Calculated properties

We ran the RPA on the volume (on PBEsol's orbitals) on ordered RbI0.6Br0.2Cl0.2 (R3m) and found that its volume by the RPA is 43.93 Å³ per atom. When lithium metaborate (LiBO2) (Pna2_1) is calculated with the RPA on the volume (on PBEsol's orbitals), the volume by the RPA is 7.20 Å³ per atom. As measured, LiBO2 (P21/c) has a volume of 9.26 Å³/atom (diffraction). We ran the RPA on the volume (on PBEsol's orbitals) on ZnGa2GeN4 (I-4) and found that its volume by the RPA is 11.43 Å³ per atom. We ran the RPA on the volume (on PBEsol's orbitals) on Rb3BAs2 (C2/c) and found that its volume by the RPA is 34.11 Å³ per atom. Experimentally, it has a volume of 34.62 Å³/atom (diffraction). We ran the RPA on the volume (on PBEsol's orbitals) on Na2Pd(SeO4)2 (P-1) and found that its volume by the RPA is 14.87 Å³ per atom. When it is measured, the volume is 14.77 Å³/atom (193 K, diffraction). When wurtzite LiF (P63mc) is calculated with the RPA on the volume (on PBEsol's orbitals), the volume by the RPA is 10.01 Å³ per atom. In experiments on LiF (Fm-3m), the volume is 8.17 Å³/atom (diffraction). When cubic trirubidium antimonide (Fm-3m) is calculated with the RPA on the volume (on PBEsol's orbitals), the volume by the RPA is 41.84 Å³ per atom. We ran the RPA on the volume (on PBEsol's orbitals) on lithia (Li2O) (P4/nmm) and found that its volume by the RPA is 8.09 Å³ per atom. Measurements on Li2O (Fm-3m) find a volume of 8.18 Å³/atom (diffraction).